Computed values

With GW (G0W0@HSE06), we obtain for Ca3Mg2Cu2P4 (space group P-3m1) a computed Eg^dir of 2.155 eV and a median optical excitation energy of 4.688 eV.

With DSH, we obtain for Ruddlesden-Popper Ba₂SnO₄ (+3% shear strain between [110] and [001]) (remark: doubtful: differences from other cells or methods may come from unequal k-meshes, smearings or other settings) a computed Eg^dir of 5.956 eV.

Calculations on C₃ClN (space group P2₁/m) (at 4.5 GPa) with MN15-L yield a computed Eg^dir of 3.817 eV.

Calculations on sodium lithium scandium phosphide (NaLi₂ScP₂) (space group P3̄m1) with r2SCAN yield a computed Eg^dir of 1.337 eV.

With r2SCAN, we obtain for willemite-II Si₃N₄ (+1.5% biaxial strain in the (001) plane, other dimensions held) a computed Eg^dir of 4.781 eV. When unstrained Si3N4 (cubic spinel, Fd-3m) is measured, the band gap is 4.8 eV (powder, soft X-ray absorption and emission spectroscopy).

With HSEsol, we obtain for Sn₂GeSTe₂ (space group P3m1) (at 2 GPa) a computed Eg^dir of 0.432 eV.

Calculations on cesium strontium hydride (CsSrH₃) (space group Pm3̄m) (+2% uniaxial strain along [001], other dimensions held) with GW (G0W0@PBE) yield a computed Eg^dir of 4.901 eV.

With mBJ, we obtain for Al2AsSb (space group P3m1) (-3.6% biaxial strain in the (10-10) plane) a computed Eg^dir of 0.634 eV.

With AM05, we obtain for beta-HfMo₂O₈ (space group C2/c) (+3% uniaxial strain along [100], other dimensions held) a computed Eg^dir of 3.049 eV.

Calculations on thallium iridium sulfide (TlIrS₂) (space group P6₃/mmc) with HISS yield a computed Eg^dir of 2.012 eV, a G_Hill of 35.47 GPa, a Hill-averaged Young's modulus of 93.32 GPa, a second-order elastic constant C11 of 178.1 GPa, a second-order elastic constant C12 of 66.61 GPa and a second-order elastic constant C13 of 51.04 GPa.

With LDA, we obtain for SnZnSSe (space group P3m1) (+3% biaxial strain in the (0001) plane, other dimensions held) a computed Eg^dir of 0.516 eV.

Calculations on lanthanum titanium oxide (La₄Ti₃O₁₂) (space group R3̄) with GAM yield a computed Eg^dir of 2.840 eV. Experimentally, it has an optical gap of 3.9 eV (at an unstated temperature, from a diffuse-reflectance Tauc plot, on a powder).

Calculations on Sr₄ZnCdSi₄O₂S₁₂ (space group P4̄) (+3% uniaxial strain along [100], other dimensions held) with RS-DDH yield a computed Eg^dir of 5.020 eV.

With HSE06, we obtain for strontium calcium oxide (SrCaO₂) (space group I4₁/amd) a computed Eg^dir of 5.016 eV.

Calculations on PtF4 (space group I41md) (+0.75% uniaxial strain along [110]) with PBEsol yield a computed Eg^dir of 1.363 eV.

With r2SCAN, we obtain for cesium silver chloride (Cs₂AgCl) (space group P4/mmm) a computed Eg^dir of 1.656 eV.

With HSE06, we obtain for HfSiGe₂O₈ (space group Cmmm) (on the lattice of HfTiGe2O8) a computed Eg^dir of 3.575 eV.

Calculations on calcium nitride (Ca₃N₂) (space group P3̄m1) with optB88-vdW yield a computed Eg^dir of 2.158 eV. Measurements on Ca3N2 (α, anti-bixbyite, Ia-3) find a band gap of 1.55 eV.

With LAK, we obtain for bismuth niobium oxide (BiNbO₄) (space group Cmc2₁) (+2% uniaxial strain along [010]) a computed Eg^dir of 3.276 eV. As measured, BiNbO4 (P-1) has an optical gap of 3.36 eV (at an unstated temperature, by diffuse reflectance, on a polycrystal).

With LDA, we obtain for scandium tantalum oxide (ScTaO₄) (space group I4₁md) (on the lattice of IrTaO4) a computed Eg^dir of 3.325 eV.

Calculations on the Hg₂Zn₂SeTe₃ (112̄0) surface (space group P3m1) (8.7 Å film) with HSEsol yield a computed Eg^dir of 1.802 eV.

With DD-r²SCANH, we obtain for C14H8S2 (space group P21/c) (on the lattice of C14H8Se2) a computed Eg^dir of 4.701 eV. When unstrained C14H8S2 (P21/c) is measured, the optical gap is 3.25 eV (powder, absorption edge in diffuse reflectance).

With PBEsol, we obtain for InAl₃P₃Sb (space group Pmm2) (-1% uniaxial strain along [001]) a computed Eg^dir of 0.860 eV.

Calculations on In5Al3Sb8 (space group R3m) with HSEsol+SOC yield a computed Eg^dir of 0.656 eV.